r2SCAN predicts that monoclinic TlCr$_4$VS$_8$ [C2/m] has a maximum magnetic moment on an individual atom of 2.75 Bohr magnetons, a saturation magnetisation μ_0M_s of 0.45 T and an E(lowest non-FM order) − E(FM) of -21 meV per magnetic atom.
r2SCAN gives hexagonal VRhAs [P$\bar{6}$2m] a maximum magnetic moment on an individual atom of 2.00 Bohr magnetons, a saturation magnetisation μ_0M_s of 0.00 T, an absolute value of the spin polarization at E$_F$ of 0.0 % and an E(lowest non-FM order) − E(FM) of -124 meV per magnetic atom.
r2SCAN predicts that tetragonal Ba$_2$CoF$_6$ [I4/mmm] has a maximum magnetic moment on an individual atom of 2.54 Bohr magnetons and a saturation magnetisation μ_0M_s of 0.00 T.
r²SCAN+U+rVV10 predicts that tetragonal FrRaCrF$_5$ [I4/mmm] has a maximum magnetic moment on an individual atom of 2.87 Bohr magnetons, a saturation magnetisation μ_0M_s of 0.00 T and an E(lowest non-FM order) − E(FM) of -66 meV per magnetic atom.
r2SCAN predicts that TiVBe4 [P-3m1] has a maximum magnetic moment on an individual atom of 0.92 Bohr magnetons, a saturation magnetisation μ_0M_s of 0.00 T, an absolute value of the spin polarization at E$_F$ of 0.0 % and an E(lowest non-FM order) − E(FM) of -6 meV per magnetic atom.
r2SCAN predicts that trigonal Ti$_3$CO [P3m1] has a maximum magnetic moment on an individual atom of 0.54 Bohr magnetons, a saturation magnetisation μ_0M_s of 0.00 T, an absolute value of the spin polarization at E$_F$ of 0.0 % and an E(lowest non-FM order) − E(FM) of -11.7 meV per magnetic atom.
r2SCAN predicts that monoclinic sodium manganese dioxide [P2$_1$/c] has a maximum magnetic moment on an individual atom of 3.23 Bohr magnetons, a saturation magnetisation μ_0M_s of 0.00 T and an E(lowest non-FM order) − E(FM) of -42.8 meV per magnetic atom. In the lab, NaMnO2 (C2/m) shows an ordered moment of 2.92 μB (for Mn).
r²SCAN+U gives monoclinic Ca$_2$CoFeO$_6$ [P2$_1$/c] (remark: the magnetic order is undecided) a maximum magnetic moment on an individual atom of 3.09 Bohr magnetons, a saturation magnetisation μ_0M_s of 0.77 T, an absolute value of the spin polarization at E$_F$ of 100 % and an E(lowest non-FM order) − E(FM) of 2 meV per magnetic atom.
r²SCAN+U predicts that Mn2Ge3O8 [C2/m] has a maximum magnetic moment on an individual atom of 4.19 Bohr magnetons, a saturation magnetisation μ_0M_s of 0.00 T and an E(lowest non-FM order) − E(FM) of -3 meV per magnetic atom.
r²SCAN+U gives triclinic Na$_3$Fe$_6$O$_{10}$ [P1] a maximum magnetic moment on an individual atom of 3.99 Bohr magnetons, a saturation magnetisation μ_0M_s of 1.19 T and an E(lowest non-FM order) − E(FM) of -27 meV per magnetic atom.
r2SCAN gives trigonal ScCrIrO$_6$ [P$\bar{3}$1c] a maximum magnetic moment on an individual atom of 2.04 Bohr magnetons, a saturation magnetisation μ_0M_s of 0.00 T and an absolute value of the spin polarization at E$_F$ of 100 %.
r²SCAN+U predicts that Cs2MnO3 [C2/m] has a maximum magnetic moment on an individual atom of 2.27 Bohr magnetons, a saturation magnetisation μ_0M_s of 0.00 T and an E(lowest non-FM order) − E(FM) of -99 meV per magnetic atom.
PBE gives tetragonal Li$_5$Co$_2$Al$_3$ [P4/mmm] a maximum magnetic moment on an individual atom of 0.18 Bohr magnetons, a saturation magnetisation μ_0M_s of 0.02 T, an absolute value of the spin polarization at E$_F$ of 19 % and an E(lowest non-FM order) − E(FM) of 0.0 meV per magnetic atom.
r²SCANh predicts that tetragonal Ba$_2$CuOsO$_6$ [I4/mmm] has a maximum magnetic moment on an individual atom of 0.84 Bohr magnetons and a saturation magnetisation μ_0M_s of 0.00 T.
r²SCAN+U predicts that rhombohedral FeB$_3$O$_6$ [R$\bar{3}$c] has a maximum magnetic moment on an individual atom of 4.06 Bohr magnetons, a saturation magnetisation μ_0M_s of 0.00 T and an E(lowest non-FM order) − E(FM) of -11 meV per magnetic atom.
PBEsol gives V2CoB [Cmcm] a maximum magnetic moment on an individual atom of 1.04 Bohr magnetons, a saturation magnetisation μ_0M_s of 0.40 T, an absolute value of the spin polarization at E$_F$ of 6 % and an E(lowest non-FM order) − E(FM) of 9 meV per magnetic atom.
r²SCAN+U gives BeW2F8 [C2] a maximum magnetic moment on an individual atom of 1.48 Bohr magnetons, a saturation magnetisation μ_0M_s of 0.00 T and an E(lowest non-FM order) − E(FM) of -30 meV per magnetic atom.
r2SCAN predicts that Ca2Ni9ZnH [Cmm2] has a maximum magnetic moment on an individual atom of 0.60 Bohr magnetons, a saturation magnetisation μ_0M_s of 0.21 T, an absolute value of the spin polarization at E$_F$ of 49 % and an E(lowest non-FM order) − E(FM) of 16 meV per magnetic atom.
r2SCAN predicts that orthorhombic MnOs [Pmma] has a maximum magnetic moment on an individual atom of 3.20 Bohr magnetons, a saturation magnetisation μ_0M_s of 0.00 T, an absolute value of the spin polarization at E$_F$ of 0.0 % and an E(lowest non-FM order) − E(FM) of -15 meV per magnetic atom.
r2SCAN gives PbNbSe3 [Pma2] a maximum magnetic moment on an individual atom of 0.49 Bohr magnetons, a saturation magnetisation μ_0M_s of 0.00 T, an absolute value of the spin polarization at E$_F$ of 0.0 % and an E(lowest non-FM order) − E(FM) of -3 meV per magnetic atom.
r2SCAN gives hexagonal GdPtSi [P$\bar{6}$m2] a maximum magnetic moment on an individual atom of 7.10 Bohr magnetons, a saturation magnetisation μ_0M_s of 1.40 T, an absolute value of the spin polarization at E$_F$ of 11 % and an E(lowest non-FM order) − E(FM) of 6 meV per magnetic atom.
r2SCAN gives RbU2O6 [P4/nmm] (remark: the magnetic order is undecided) a maximum magnetic moment on an individual atom of 0.84 Bohr magnetons, a saturation magnetisation μ_0M_s of 0.00 T and an E(lowest non-FM order) − E(FM) of 0.0 meV per magnetic atom.
r2SCAN gives rhombohedral Fe$_4$NiAl$_8$ [R$\bar{3}$m] a maximum magnetic moment on an individual atom of 2.45 Bohr magnetons, a saturation magnetisation μ_0M_s of 0.00 T, an absolute value of the spin polarization at E$_F$ of 0.0 % and an E(lowest non-FM order) − E(FM) of -8 meV per magnetic atom.
r²SCAN+U+rVV10 predicts that BaCrCl4 [I4/mcm] has a maximum magnetic moment on an individual atom of 3.43 Bohr magnetons, a saturation magnetisation μ_0M_s of 0.00 T and an E(lowest non-FM order) − E(FM) of -6 meV per magnetic atom.
r²SCAN+U+rVV10 predicts that orthorhombic Cs$_2$Co$_3$Cl$_8$ [Cmmm] has a maximum magnetic moment on an individual atom of 2.65 Bohr magnetons, a saturation magnetisation μ_0M_s of 0.00 T and an E(lowest non-FM order) − E(FM) of -64 meV per magnetic atom.
r2SCAN gives cubic Mn$_3$RhAl$_4$ [Im$\bar{3}$m] a maximum magnetic moment on an individual atom of 3.30 Bohr magnetons, a saturation magnetisation μ_0M_s of 1.01 T, an absolute value of the spin polarization at E$_F$ of 6 % and an E(lowest non-FM order) − E(FM) of 68.3 meV per magnetic atom.
r2SCAN gives tetragonal CoGa$_4$ [I4/mmm] a maximum magnetic moment on an individual atom of 0.68 Bohr magnetons, a saturation magnetisation μ_0M_s of 0.00 T, an absolute value of the spin polarization at E$_F$ of 0.0 % and an E(lowest non-FM order) − E(FM) of -12 meV per magnetic atom.
r2SCAN predicts that hexagonal WMnB [P$\bar{6}$2m] has a maximum magnetic moment on an individual atom of 1.91 Bohr magnetons, a saturation magnetisation μ_0M_s of 0.12 T, an absolute value of the spin polarization at E$_F$ of 18 % and an E(lowest non-FM order) − E(FM) of -107 meV per magnetic atom.
r²SCAN+U gives rhombohedral Mn$_2$CrOsO$_6$ [R3] a maximum magnetic moment on an individual atom of 4.04 Bohr magnetons, a saturation magnetisation μ_0M_s of 0.43 T and an E(lowest non-FM order) − E(FM) of -9 meV per magnetic atom.
r2SCAN gives tetragonal ThRh$_2$P$_2$ [P4/nmm] (remark: the magnetic order is undecided) a maximum magnetic moment on an individual atom of 0.42 Bohr magnetons, a saturation magnetisation μ_0M_s of 0.06 T, an absolute value of the spin polarization at E$_F$ of 26 % and an E(lowest non-FM order) − E(FM) of 1 meV per magnetic atom.
PBE gives monoclinic MnAg$_2$Au$_2$ [C2/m] a maximum magnetic moment on an individual atom of 4.04 Bohr magnetons, a saturation magnetisation μ_0M_s of 0.56 T, an absolute value of the spin polarization at E$_F$ of 17 % and an E(lowest non-FM order) − E(FM) of 61 meV per magnetic atom.
r²SCAN+U+rVV10 gives orthorhombic KMnO2 [Pmma, no. 51] a maximum magnetic moment on an individual atom of 3.33 Bohr magnetons, a saturation magnetisation μ_0M_s of 0.00 T and an E(lowest non-FM order) − E(FM) of -50 meV per magnetic atom.